DFT results

formula & symmetry & case & functional & remark & result & measured \\
\hline
Na4BiIn3S8 & R-3m, no. 166 & - & r²SCAN & - & rms displacement of S along c at 298 K 0.098 Å; rms displacement of S perpendicular to c at 298 K 0.097 Å & - \\
Y2MgS4 & Cmc2_1, no. 36 & - & r²SCAN & - & elastic shear modulus 37.7 GPa; elastic modulus 96.8 GPa; Poisson's ratio 0.29; D_calc 3.62 g/cm3; bulk modulus of elasticity 74.9 GPa; universal anisotropy 0.45 & density 3.63 g/cm³ (MnY2S4 type, X-ray) \\
Ti4AuSi4 & C2/m, no. 12 & - & r²SCAN & - & DOS at the Fermi level 0.47 per eV per atom & - \\
lithium terbium tetraphosphate & C2/c, no. 15 & - & r²SCAN & - & wavenumber of the most intense infrared band 1035 cm-1; intensity of the strongest infrared line 2811 km/mol; total infrared intensity 13330 km/mol; highest LO frequency of the IR-active modes 1338 cm-1 & - \\
MgZrN2 & R-3m, no. 166 & 600 K & r²SCAN & - & a-axis phonon thermal conductivity κ_ph 8.4 W m-1 K-1; κ_lat (b axis) 8.4 W m-1 K-1; κ_ph ∥ c 5.0 W m-1 K-1 & - \\
HgGeS & Pmmn, no. 59 & CB electrons & HSE06 + spin-orbit coupling & - & highest power factor normalised by the relaxation time at 300 K 10 ×10¹⁰ W/(m K² s); highest power factor normalised by the relaxation time at 600 K 33 ×10¹⁰ W/(m K² s); highest power factor normalised by the relaxation time at 900 K 58 ×10¹⁰ W/(m K² s) & - \\
Ni5Ga3 & Cmmm, no. 65 & - & r²SCAN & - & E_f -0.35 eV atom⁻¹ & - \\
SrSnS3 & Pnma, no. 62 & N(S) center, Wyckoff 4c, x = 0.47, y = 0.25, z = 0.1 & r2SCAN with HSE06 band edges & - & ZPL position for electron capture by a center of charge 0 0.91 eV; average phonon energy for electron capture in charge state 0 28 meV; classical ΔE_b for nonradiative electron capture at charge 0 0.06 eV & - \\
Ga3NSb2 & I-4m2 & - & LDA & - & lowest q = 0 optical phonon frequency ν_opt (minus sign if imaginary) 34.16 cm-1 & - \\
Li2Rh2ZnAl2Si & P-4m2, no. 115 & (101) face & RPBE & - & RPBE adsorption energy of H -0.07 eV & - \\
Bi2S2Te & C2/m, no. 12 & - & N12 & doubtful: it includes the strain energy of another functional's geometry & E_f -0.22 eV atom⁻¹ & - \\
In5As3S3 & Pmm2, no. 25 & - & r2SCAN+rVV10 & - & averaged In self-IFC 144 N/m; averaged As self-IFC 164 N/m; averaged S self-IFC 114 N/m & - \\
Mg2OS & Pmmn, no. 59 & - & r2SCAN + spin-orbit coupling & - & spin-splitting energy ΔE (VB) 0.00 meV; valence-band spin-splitting coefficient α 0.00 eV Å; spin-orbit-induced spin splitting in the conduction band 0.00 meV; spin-splitting parameter α of the conduction band 0.00 eV Å & - \\
Mo2As2P & Amm2, no. 38 & - & LDA & - & calculated bandgap 0.00 eV & - \\
Zn5SeS4 & I-4m2, no. 119 & v(Zn) center, lattice site 4e (0, 0, 0.2), growth environment where the defect forms most readily & r2SCAN with HSE06 band edges & further charges may be stable & E_f(q = +4, E_F = E_VBM) 2.35 eV; E_f(q = +3, E_F = E_VBM) 1.78 eV; E_f(q = +2, E_F = E_VBM) 1.60 eV; E_f(q = 0, E_F = E_VBM) 2.35 eV; E_f(q = -1, E_F = E_VBM) 2.83 eV; E_f(q = -2, E_F = E_VBM) 4.18 eV & - \\
V2CoIrGe2 & Pm, no. 6 & - & r²SCAN & - & ∂E_g/∂p -1.8 meV/GPa; calculated V(dE_g/dV) 0.35 eV; calculated volume deformation potential of the minimum direct band gap 0.35 eV; bulk modulus of elasticity 197 GPa & - \\
Sr2Bi2O7 & Imma & N on O's site, site 4e at 0 0.25 0.85 & r2SCAN with HSE06 band edges & further charges may be stable & N_unpaired (q = +2) 1 & - \\
C11H13N3O3 & P2_1, no. 4 & - & r2SCAN+rVV10 shifted to the HSE06 gap & - & static index of refraction (electronic only) 1.79; optical permittivity ε_opt 3.19; real part of the complex refractive index at 589 nm 1.85; Δn (long-wavelength limit) 0.347; birefringence value (Δn) at λ = 589 nm 0.415; Abbe number 17 & - \\
BaCaMgAsP & Cmc2_1, no. 36 & - & GW (G₀W₀@r2SCAN) & - & calculated E_g (direct) 1.90 eV; Z factor at the valence band edge 0.76; quasiparticle weight at the conduction band minimum 0.78; calculated E_g (with SOC) 1.69 eV; calculated direct gap E_g,dir with spin-orbit coupling included 1.90 eV & - \\
chalcopyrite ZnGeAs2 & I-42d & - & r²SCAN & - & calculated bandgap 0.60 eV & band gap 1.15 eV (chalcopyrite, 300 K) \\
CuTeSe4 & P2/c, no. 13 & - & r2SCAN+rVV10 & - & bare plasma frequency ω_pl 1.86 eV; root-mean-square Fermi velocity 2.68 ×10⁵ m/s; λ × ρ_0 41.7 ×10⁻¹⁶ Ω m²; smallest intraband plasma frequency 1.65 eV; maximum plasma frequency 2.20 eV; ρλ along the most favorable axis 30.8 ×10⁻¹⁶ Ω m² & - \\
half-Heusler TbNiSb & - & - & r²SCAN & - & wavenumber of the most intense infrared band 172 cm-1; intensity of the strongest infrared line 330 km/mol; total infrared intensity 331 km/mol; highest LO frequency of the IR-active modes 186 cm-1 & - \\
ZrTiB4 & P6/mmm, no. 191 & - & PBEsol & - & DOS within ~0.2 eV of E_F 0.124 states/eV per atom; unscreened plasma energy averaged over polarisation directions 4.011 eV; in-plane Drude plasma frequency 4.217 eV; bare c-axis plasma frequency ω_p,c 3.564 eV; direction-averaged ρλ 22.20 10⁻¹⁶ Ω m²; ρλ figure of merit for basal-plane transport 19.59 10⁻¹⁶ Ω m² & - \\
Th2N2Te & I4/mmm, no. 139 & 600 K & r²SCAN & - & median group speed of heat-carrying modes in the direction of best heat conduction 1.9 km/s; median phonon lifetime (heat-carrying modes, κ_max direction) 4.1 ps & - \\
Ti2TaW & Imma, no. 74 & - & r²SCAN & - & DOS at the Fermi level 1.29 per eV per atom & - \\
Lu5Ir3 & P6_3/mcm, no. 193 & - & r²SCAN & - & λ at the reflectance dip 510 nm; dip reflectance 50 % & - \\
barium telluride & R3m, no. 160 & - & PBEsol & - & average volume per atom 42.2 Å^3/atom & BaTe (Fm-3m): volume 42.62 Å³/atom (diffraction) \\
Pu5Os3 & I4/mcm, no. 140 & - & r²SCAN & - & bare plasma frequency ω_pl 2.08 eV; root-mean-square Fermi velocity 1.50 ×10⁵ m/s; λ × ρ_0 23.8 ×10⁻¹⁶ Ω m²; smallest intraband plasma frequency 1.93 eV; maximum plasma frequency 2.15 eV; ρλ along the most favorable axis 23.7 ×10⁻¹⁶ Ω m² & - \\
LaY0.625V0.375O3 & Pnma, no. 62 & configurationally random alloy & r2SCAN+U & - & mean absolute spin magnetic moment within V atomic spheres 1.52 μB & - \\
Y3Mg2RhIr2In & Amm2, no. 38 & - & r²SCAN & - & average volume per atom 20.7 Å^3/atom & - \\
Sc6Mg5Zn & Cmmm, no. 65 & - & r²SCAN & - & closest Sc–Zn contact distance 2.95 Å; closest Sc–Mg contact distance 3.03 Å & - \\
PmSI & R-3m, no. 166 & - & r2SCAN+rVV10 shifted to the HSE06 gap & - & static index of refraction (electronic only) 2.25; optical permittivity ε_opt 5.06; real part of the complex refractive index at 589 nm 2.36; Δn (long-wavelength limit) 0.053; birefringence value (Δn) at λ = 589 nm 0.066; Abbe number 16 & - \\